Crystal, Symmetry, System, Method, Remark, Calculated smallest direct gap [eV], expt.
beta-NaS, P63/mmc, started as P63/mmc, HSE06@PBE, -, 2.263, -
cubic NaSbF6 (sodium hexafluoroantimonate), Fm-3m, -, PBE0@PBE, -, 8.507, -
rhombohedral As1 S3 Tl3, R3m, at 1.5 GPa, DFT (PBEsol), -, 0.472, -
ceria (CeO2), Fm-3m, -, WC, -, 2.035, "smallest direct gap 3.27 eV (cubic fluorite, powder, UV-vis absorption)"
ScAlN2, P-4m2, -0.75% biaxial strain in the (100) plane, HSEsol, -, 4.150, -
alpha-AlF3, R-3c, -1.5% biaxial strain in the (0001) plane, PBE0@PBE, -, 11.19, unstrained AlF3 (R-3c): band gap 11.0 eV (approximate value)
antifluorite rubidium selenide, -, -, DFT (PBE), -, 2.072, -
wurtzite SiGe, P63mc, -2.4% biaxial strain in the (0001) plane, GW (G0W0@PBE), -, 1.544, -
tetragonal Ca2 N2 Zn1, I4/mmm, -, DFT (PBEsol), -, 1.050, "smallest direct gap 1.9 eV (crystalline Ca2 N2 Zn1, powder)"
antifluorite Na2S, Fm-3m, +1% biaxial strain in the (001) plane, DFT (PBE), -, 2.482, -
trigonal Ba1 Se2 Zn1, P3m1, at 2 GPa, AM05, -, 1.176, -
ZnSiO3, Imm2, -, DFT (PBEsol), -, 2.506, -
rhombohedral Al1 In1 Sb2, R3m, "(11-20) surface, 6.7 Å film", MS2, -, 0.378, -
full-Heusler VFe2Ga, -, -, DFT (r2SCAN), doubtful: the gap is so narrow that the bands may be crossed or inverted, 0.470, -
hexagonal diamond silicon, P6_3/mmc, at 8 GPa, SCC-DFTB (tight binding), -, 2.033, "Si (diamond, Fd-3m) at ambient pressure: smallest direct gap 3.4 eV (approximate)"
wurtzite zinc oxide, P6_3mc, "+2% biaxial strain in the (0001) plane, other dimensions held", GW (G0W0@PBE), -, 1.760, "unstrained ZnO (wurtzite, P63mc): band gap 3.37 eV (bulk)"
MgCdTe2, R3m, -, DFT (r2SCAN), -, 1.903, -
cubic B3 In1 N4, P-43m, -, PBE+D3(BJ), -, 3.425, -
cubic cadmium sulfide, F-43m, -, DFT (LDA), -, 0.824, "band gap 2.42 eV (sphalerite, 298 K)"
tetragonal B1 In1 N2, P-4m2, +0.5% biaxial strain in the (110) plane, DFT (PBEsol), -, 0.714, -
orthorhombic Cu1 K2 P1, Cmcm, -, PBEsol0, -, 2.622, -
OsAl2, I4/mmm, -, GW (G0W0@PBEsol), -, 1.886, -
trigonal Al1 Ga2 N3, P3m1, +2% biaxial strain in the (0001) plane, PBE0@PBE, -, 4.013, "Al1 Ga2 N3 (alloy, P63mc): band gap 4.09 eV (film, photoluminescence peak)"
tetragonal platinum(II) sulfide, -, -, GW (G0W0@PBE), -, 1.240, "optical gap 0.8 eV (tetragonal, B17, polycrystal)"
Cs2CuScI6, Fm-3m, on the lattice of Cs2CuAlI6, DFT (PBE), -, 1.756, -
monoclinic Ge1 O8 Sn3, C2/m, -, LDA (VWN), -, 0.820, -
monoclinic C1 Ca4 I2 Te1, C2/m, -, DFT (r2SCAN), -, 1.257, -
AlB2P2As, I-4m2, "+1.5% uniaxial strain along [001], other dimensions held", DFT (LDA), -, 0.689, -
cubic CsBr (cesium bromide), Pm-3m, on the lattice of CsCl, DFT (r2SCAN), -, 5.232, "unstrained CsBr (CsCl type, Pm-3m): band gap 7.3 eV (mostly low-temperature values)"
rhombohedral Li8PbO6 (octalithium plumbate), R-3, -, HSE06@PBE, -, 4.209, -
rhombohedral Al1 In1 Mg1 O4, R3m, on the lattice of CdInAlO4, DFT (PBEsol), -, 2.283, -
3C-silicon carbide, -, -2% uniaxial strain along [110], PBE0, -, 6.285, "unstrained SiC (3C, F-43m): smallest direct gap 6.0 eV (298 K)"